Simulation summary

crystal  symmetry  case  functional  result  experimental value
RhLiS2  P-3m1  -  HSE06  a-axis lattice constant 3.542 Å; c lattice constant 5.725 Å; theoretical density 4.643 g/cm3; average nearest-neighbor distance 2.441 Å; mean Li–neighbor distance (8 nearest neighbors) 2.685 Å  -
Ga2AlAs3  I-4m2  Si substituting for Ga, under -1.2% of biaxial strain in the (001) plane, 1 in 10  PBEsol  a-axis lattice constant 3.963 Å; c lattice constant 17.30 Å; average bond length at the dopant site (4 nearest neighbors) 2.392 Å; per-atom volume change ΔV/V0 -0.011 %  -
InAl3Ru2Ag  Amm2  +3.6% biaxial strain in the (001) plane  r2SCAN  a-axis lattice constant 4.803 Å; length of lattice vector b 4.796 Å; c lattice constant 19.46 Å; theoretical density 7.494 g/cm3; average nearest-neighbor distance 2.641 Å; smallest first-neighbour distance of silver 2.710 Å  -
MgSe  P42/mnm  -  r2SCAN  a-axis lattice constant 7.165 Å; c lattice constant 4.271 Å; theoretical density 3.129 g/cm3; average nearest-neighbor distance 2.555 Å  MgSe (rock salt, Fm-3m): density = 4.21 g/cm³
CuNi3Co4  P2/m  -1% uniaxial strain along [010]  PBEsol  a-axis lattice constant 4.306 Å; length of lattice vector b 2.415 Å; c lattice constant 8.145 Å; theoretical density 9.450 g/cm3; average nearest-neighbor distance 2.415 Å; smallest first-neighbour distance of nickel 2.415 Å  -
In5TaTi6  Cmmm  Sn incorporated on the In sublattice (Sn_In) (site 1 of 3), 6.67% Sn  r2SCAN  a-axis lattice constant 4.292 Å; length of lattice vector b 13.08 Å; c lattice constant 8.004 Å; average bond length at the dopant site (12 nearest neighbors) 3.007 Å; per-atom volume change ΔV/V0 0.114 %  -
TaMnGa2  P4/mmm  -  r2SCAN  a-axis lattice constant 3.956 Å; c lattice constant 3.882 Å  -
TaNa3F8  C2/c  at 8 GPa  r2SCAN  a-axis lattice constant 11.01 Å; length of lattice vector b 5.103 Å; c lattice constant 10.52 Å; theoretical density 5.159 g/cm3; average nearest-neighbor distance 2.033 Å; smallest first-neighbour distance of tantalum 1.969 Å  TaNa3F8 (C2/c): a = 11.52, b = 5.38, c = 11.21 Å (X-ray diffraction, on the paper's own axes)
KMgCuS2  P-1  Bi substituting for S, 1 in 12  HSE06  a-axis lattice constant 7.224 Å; length of lattice vector b 5.556 Å; c lattice constant 6.463 Å; d_avg (doped site to nearest atom) 2.524 Å; per-atom volume change ΔV/V0 2.949 %  -
IrRh  P4/mmm  -  r2SCAN  a-axis lattice constant 2.704 Å; c lattice constant 3.835 Å  -
RhPtW6  P4/mmm  at 3 GPa  r2SCAN  a-axis lattice constant 3.949 Å; c lattice constant 7.897 Å; theoretical density 18.89 g/cm3; average nearest-neighbor distance 2.785 Å; smallest first-neighbour distance of platinum 2.793 Å; first-shell Pt bond distance (max.) 2.802 Å  -
Sn2Ga3Au8  C2/m  Si incorporated on the Ga sublattice (Si_Ga) (8-fold site), 1 in 6  r2SCAN  a-axis lattice constant 13.85 Å; length of lattice vector b 7.827 Å; c lattice constant 5.050 Å; average bond length at the dopant site (8 nearest neighbors) 2.740 Å; per-atom volume change ΔV/V0 -0.204 %  -
Au4Ti  I4/m  +1% biaxial strain in the (001) plane  r2SCAN  a-axis lattice constant 6.599 Å; c lattice constant 3.909 Å; theoretical density 16.30 g/cm3; average nearest-neighbor distance 2.802 Å; smallest first-neighbour distance of gold 2.794 Å; first-shell Au bond distance (max.) 3.068 Å  unstrained Au4Ti (I4/m): a = 6.46, c = 3.976 Å (X-ray diffraction)
Al2Ga5P4Sb3  R3m  -2.4% biaxial strain in the (10-10) plane  r2SCAN  a-axis lattice constant 4.095 Å; c lattice constant 68.46 Å; theoretical density 4.561 g/cm3; average nearest-neighbor distance 2.404 Å; smallest first-neighbour distance of antimony 2.545 Å; first-shell Sb bond distance (max.) 2.607 Å  -
Bi2Te2S  C2/m  -  r2SCAN+D3(BJ)  a-axis lattice constant 7.370 Å; length of lattice vector b 4.254 Å; c lattice constant 10.45 Å; theoretical density 7.355 g/cm3; average nearest-neighbor distance 3.014 Å; mean Bi–neighbor distance (6 nearest neighbors) 3.017 Å  Bi2Te2S (tetradymite, R-3m): density = 7.3 g/cm³ (natural mineral)
PdNiK4Te4  C2/m  -  HSE06  a-axis lattice constant 11.07 Å; length of lattice vector b 7.955 Å; c lattice constant 7.860 Å; theoretical density 4.271 g/cm3; average nearest-neighbor distance 2.958 Å; ∠(a, c) of the conventional cell 110.8 °  -
orthorhombic tridymite (SiO2)  C2221  +1.6% biaxial strain in the (010) plane  HSE06  a-axis lattice constant 5.124 Å; length of lattice vector b 8.850 Å; c lattice constant 8.490 Å; theoretical density 2.073 g/cm3; average nearest-neighbor distance 1.606 Å; smallest first-neighbour distance of silicon 1.604 Å  SiO2 (C2221): a = 5.034, b = 8.755, c = 8.212 Å (diffraction, on the paper's own axes); unstrained SiO2 (α-tridymite, C2221): density = 2.26 g/cm³ (natural mineral)
HfO2  Pbcn  F substituting for O, 1 in 16  r2SCAN  a-axis lattice constant 4.868 Å; length of lattice vector b 5.803 Å; c lattice constant 5.280 Å; average bond length at the dopant site (3 nearest neighbors) 2.231 Å; per-atom volume change ΔV/V0 1.421 %  -
ordered Ti4Si0.5Ge0.5C2S  Imm2  at 16 GPa  r2SCAN  a-axis lattice constant 3.050 Å; length of lattice vector b 23.55 Å; c lattice constant 5.292 Å; theoretical density 5.207 g/cm3; average nearest-neighbor distance 2.201 Å; smallest first-neighbour distance of titanium 2.084 Å  -
Zn2MoO4(TeO3)  P21  -  vdW-DF-cx  a-axis lattice constant 5.166 Å; length of lattice vector b 8.373 Å; c lattice constant 7.222 Å; lattice parameter β 99.27 °  -
beta-V2O5  P21/m  -1.2% biaxial strain in the (001) plane  r2SCAN+D3(BJ)  a-axis lattice constant 6.192 Å; length of lattice vector b 3.492 Å; c lattice constant 7.199 Å; theoretical density 3.880 g/cm3; average nearest-neighbor distance 1.683 Å; smallest first-neighbour distance of oxygen 1.559 Å  V2O5 (P21/m): a = 7.102, b = 3.567, c = 6.274 Å (powder X-ray diffraction, on the paper's own axes); unstrained V2O5 (α, Pmmn): density = 3.4 g/cm³
Ca2Pd  P31m  -  r2SCAN  a-axis lattice constant 7.948 Å; c lattice constant 4.424 Å  -
HI3  P21/m  at 4.5 GPa  HSE06+D3  a-axis lattice constant 5.426 Å; length of lattice vector b 3.986 Å; c lattice constant 10.84 Å; theoretical density 5.522 g/cm3; average nearest-neighbor distance 2.142 Å; smallest first-neighbour distance of iodine 1.628 Å  -
D019 SnTi3  P63/mmc  In incorporated on the Sn sublattice (In_Sn), 1 in 6  r2SCAN  a-axis lattice constant 5.890 Å; c lattice constant 4.753 Å; average bond length at the dopant site (12 nearest neighbors) 2.942 Å; per-atom volume change ΔV/V0 0.129 %  -
ordered Sn0.875Si0.125  R3m  -  r2SCAN  a-axis lattice constant 4.547 Å; c lattice constant 44.61 Å; theoretical density 5.358 g/cm3; average nearest-neighbor distance 2.749 Å; smallest first-neighbour distance of silicon 2.610 Å; first-shell Si bond distance (max.) 2.733 Å  -
ordered AgZnAl0.5Ga0.5Te3  P1  at 1.5 GPa  HSE06  a-axis lattice constant 7.547 Å; length of lattice vector b 7.552 Å; c lattice constant 7.606 Å; theoretical density 5.696 g/cm3; average nearest-neighbor distance 2.623 Å; smallest first-neighbour distance of aluminum 2.558 Å  -
CdNa2Ge2S6  Cc  -  HSE06  a-axis lattice constant 7.444 Å; length of lattice vector b 12.718 Å; c lattice constant 11.690 Å; lattice parameter β 98.97 °  -
ordered Sc0.875In0.125N  Pmmm  Si incorporated on the N sublattice (Si_N) (site 2 of 5), 1 in 16  r2SCAN  a-axis lattice constant 3.225 Å; length of lattice vector b 4.588 Å; c lattice constant 13.03 Å; average bond length at the dopant site (6 nearest neighbors) 2.486 Å; per-atom volume change ΔV/V0 4.439 %  -
ordered AlP0.5As0.25Sb0.25  I-4  -  r2SCAN  a-axis lattice constant 5.705 Å; c lattice constant 11.34 Å  -
IrNi5  C2/m  -1.6% uniaxial strain along [001]  PBEsol  a-axis lattice constant 7.913 Å; length of lattice vector b 3.569 Å; c lattice constant 4.926 Å; theoretical density 12.23 g/cm3; average nearest-neighbor distance 2.444 Å; smallest first-neighbour distance of iridium 2.463 Å  -
CsCl-type RuTi  -  -  PBEsol  a-axis lattice constant 3.046 Å  a = 3.067 Å (B2)
Pb7HgTe8  Pmmm  -  r2SCAN  a-axis lattice constant 4.586 Å; length of lattice vector b 6.507 Å; c lattice constant 18.28 Å  -